DFT results

zincblende ZnSe (space group F-43m, No. 216); RPBE+D3; theoretical minimum direct band gap: 1.419 eV [experiment: band gap 2.7 eV (bulk)]
cubic perovskite KTaO3, +2.4% (001) biaxial strain, out-of-plane dimension fixed; PBE0@PBE; theoretical minimum direct band gap: 5.065 eV [experiment: unstrained KTaO3 (Pm-3m): smallest direct gap 4.35 eV (single crystal, spectroscopic ellipsometry)]
rock-salt MgS (space group Fm-3m); HSE06@PBE; theoretical minimum direct band gap: 4.956 eV
B1 SrSe, pressurized to 2 GPa; GW (G0W0 from PBE); theoretical minimum direct band gap: 4.004 eV [experiment: SrSe (NaCl type, Fm-3m) at ambient pressure: smallest direct gap 4.47 eV (single crystal, 2 K, direct gap at X point)]
stannite Cu2ZnGeS4 (space group I-42m); r2SCAN; theoretical minimum direct band gap: 0.766 eV [experiment: band gap 2.25 eV (stannite, 300 K, direct)]
2H-SnS2 (space group P-3m1, No. 164), (0001) in-plane biaxial strain of -0.5%; LDA (VWN); theoretical minimum direct band gap: 1.586 eV [experiment: unstrained SnS2 (CdI2 type (C6), P-3m1): smallest direct gap 2.88 eV (direct transition, optical absorption)]
α-Mg3Sb2; GW (G0W0 from PBE); theoretical minimum direct band gap: 1.671 eV
hexagonal BN, +2.4% (0001) biaxial strain, out-of-plane dimension fixed; HSE06@PBE; theoretical minimum direct band gap: 4.621 eV [experiment: BN (hexagonal (h-BN), P63/mmc): smallest direct gap 6.45 eV (film, doped, 300 K, photocurrent excitation spectroscopy)]
SiSe2 (space group I-42d, No. 122); rev-vdW-DF2; theoretical minimum direct band gap: 2.313 eV
periclase (MgO), +3% shear, axes [001] and [110]; HSE06@PBE; theoretical minimum direct band gap: 6.350 eV [experiment: unstrained MgO (rocksalt, Fm-3m): band gap 7.77 eV (300 K)]
(110) cubic CsI surface, 16.5 Å thick film; HSE06@PBE; theoretical minimum direct band gap: 4.236 eV [experiment: CsI (B2 (CsCl type), Pm-3m): band gap 6.4 eV (at zero pressure)]
In2GaAlN4 (space group P3m1), (11-20) surface, 8.4 Å film; r2SCAN+D3(BJ); theoretical minimum direct band gap: 1.097 eV